Computed values

Crystal; Space group; System; Functional; Remark; Result; observed
hexagonal rhenium diboride; P6₃/mmc; (101̄0) face, terminated by ReB₂ over ReB₂; DFT (r2SCAN); -; isotropic part of the surface stress tensor (positive for tension) -0.7 N/m; -
BaOs2Si2; Fddd; -; DFT (r2SCAN); -; "Ba 5p orbital occupancy per atom 6.0; centroid of the occupied Ba 5p PDOS (EF = 0) -13.10 eV; Os 5d orbital occupancy per atom 7.4; centroid of the occupied Os 5d PDOS (EF = 0) -2.45 eV; Si 3p orbital occupancy per atom 2.9; centroid of the occupied Si 3p PDOS (EF = 0) -3.43 eV"; -
Au₂BaGe; I4̄m2; -; DFT (r2SCAN); -; "real part of the dielectric function at 633 nm 14; absorptive part ε2 of the complex permittivity for 633 nm light 18"; -
MgGe₂O₅; P1̄; Mg-on-Ge antisite defect, 1b position, fractional coordinates 0, 0, 0.5; r2SCAN with HSE06 band edges; -; luminescence band width at room temperature for capture of an electron by the defect with charge -1 0.73 eV; -
GaLaSi; P6₃/mmc; -; DFT (r2SCAN); -; density of electronic states at εF 0.26 per eV per atom; -
scandium oxysulphide; P3̄m1; -; DFT (r2SCAN); -; "electron effective mass in the ab plane 0.72 m_e; electron m* (∥ c) 1.2 m_e"; -
Cu₃Cs₂F₈; C2/m; -; r2SCAN shifted to the HSE06 gap; -; "RI (long-wavelength limit) 1.48; optical permittivity ε_opt 2.19; n at 589 nm 1.49; birefringence in the long-wavelength limit 0.052; optical anisotropy Δn (589 nm) 0.057; νd 62"; -
ZrMnSe₃; P2₁/m; -; r2SCAN+rVV10; -; effective mass of electrons 0.59 m_e; -
ordered Sr₀.₅Ca₀.₅O₂; P4/mmm; -; hybrid DFT (HSE06); -; computed VBM–CBM gap 4.77 eV; -
BeNi₂Si₂; P3̄m1; double counting: fixed, bands: pbesol, kelvin: 600; PBEsol+DMFT at 600 K with a fixed double counting, paramagnetic; -; "paramagnetic DMFT band gap 0.0 eV; DMFT mass renormalization 1.10; DMFT-calculated electronic heat capacity coefficient per f.u. 2.7 mJ/(mol K²); maximum persistent local magnetic moment along one axis in the paramagnetic state (DMFT) 0.01 μB; largest single-axis instantaneous local moment from dynamical mean-field theory 0.93 μB"; -
Ca2Sn3O8; C2/m; -; DFT (r2SCAN); without LO-TO splitting; highest-frequency Γ mode without LO–TO splitting 629 cm^-1; -
ScZrRhPd; F-43m; -; DFT (r2SCAN); -; "unscreened Drude plasma energy 5.47 eV; lowest plasmon energy 11.11 eV; negative of the ratio of the real to the imaginary part of the permittivity at 633 nm 0.54; percentage of solar radiation absorbed by an opaque slab 40 %; daylight transmission at 10 nm thickness 48 %; mean imaginary part of the interband dielectric function from 800 to 2500 nm 27"; -
Cu₂Ru₂La₃Ge₄; Immm; -; DFT (r2SCAN); -; "absorptive part of the interband relative permittivity at 0.5 eV 43; absorptive part of the interband relative permittivity at 0.75 eV 28; absorptive part of the interband relative permittivity at 1 eV 29; absorptive part of the interband relative permittivity at 1.25 eV 18; absorptive part of the interband relative permittivity at 1.5 eV 16; absorptive part of the interband relative permittivity at 2 eV 17"; -
Sr2CoSi2O7; P-421m; at 600 K; r2SCAN+U; -; "κL,a 1.4 W/(m·K); lattice thermal conductivity along [010] 1.4 W/(m·K); LTC along the c-axis 1.1 W/(m·K)"; -
GaSCl; Pmn2₁; -; r2SCAN+rVV10; -; "average self-force constant of Ga 206 N/m; average self-force constant of S 167 N/m; average self-force constant of Cl 98 N/m"; -
SnCu₂Pt₈; C2/m; -; DFT (r2SCAN); -; Fermi-level DOS including spin-orbit effects 0.71 per eV per atom; -
Y3InO6; Ia-3; -; derived from a search for surface states (r2SCAN); -; semilocal Eg(surface)/Eg(bulk) 86 %; -
ordered CaCd₀.₅Zn₀.₅Ti₂O₆; Pmmn; -; r2SCANh, of the electrons alone, at long wavelengths; -; "refractive index (RI) 2.357; birefringence 0.075"; -
Bi₁₀Ba₈O₂₇; R3̄; -; DFT (r2SCAN); -; "average Bader volume per Ba atom 24.4 Å3; average Bader volume per Bi atom 15.5 Å3; average Bader volume per O atom 14.8 Å3"; -
EuPtGe; P213; -; DFT (r2SCAN); -; incompressibility 84 GPa; -
Mn₂MgSeTe₂; Immm; -; MVS; not the ground state; "density of electronic states g(E) within roughly 0.2 eV on either side of the Fermi level 0.029 states/eV per atom; spin polarization near EF 15.97 %; maximum spin magnetic moment on a single atom 4.459 μB"; -
Fm-3m Rb2TeCl6(100) on P21 HfZrO4(001) [ferroelectric hafnia (100)]; -; -; r2SCAN+rVV10; -; "ideal work of separation (W_sep) 0.375 J/m^2; shortest distance across the interface 2.78 Å; interfacial dipole energy -2.20 eV"; -
Au₄Rb₅; P2₁/c; -; DFT (r2SCAN); -; "first-neighbor distance r(Au–Au) 2.86 Å; minimum rubidium–gold bond distance d_min 3.38 Å"; -
BiCuAg; C2/m; -; hybrid DFT (HSE06); -; lowest ω_opt(Γ) (< 0 if imaginary) 41.49 cm^-1; -
ordered CdTe₀.₂₅Se₀.₇₅; P4̄3m; -; DFT (r2SCAN); -; "implicit (volume expansion) part of the temperature derivative of the energy gap at room temperature -0.03 meV/K; lattice expansion contribution to the zero-point renormalization of the band gap -6 meV; lattice-expansion term of the band-gap renormalisation at room temperature -10 meV"; -
LaCuGa; P-6m2; -; DFT (r2SCAN); -; "volume-normalised absorption cross-section of a small spherical particle in water over 400–700 nm 21 μm²/μm³; volume-normalised absorption cross-section of a small spherical particle in water over 700–1350 nm 5.5 μm²/μm³"; -
NiCoZr; Imma; -; r2SCAN with spin–orbit coupling; -; "m_orb(Co) for M ∥ b 0.061 μB; m_orb(Ni) for M ∥ b 0.000 μB"; -
ZnAuIrTi; P4mm; -; DFT (r2SCAN); -; Fermi-level DOS including spin-orbit effects 0.48 per eV per atom; -
CaZrN2; R-3m; -; DFT (PBEsol); -; computed VBM–CBM gap 0.37 eV; -
TiZn2; P-3m1; -; WC; -; cell volume per atom 14.4 Å^3/atom; TiZn2 (P63/mmc): volume 15.19 Å³/atom (diffraction)
Ba2N; R-3m; -; DFT (r2SCAN); -; cell volume per atom 35.6 Å^3/atom; volume 35.03 Å³/atom (293 K, diffraction)
Y2Ru2Al; Immm; -; DFT (r2SCAN); -; "L* (CIELAB colour) 76; redness (a*) 2; color parameter b* -2; chroma in the CIE L*a*b* colour space 3"; -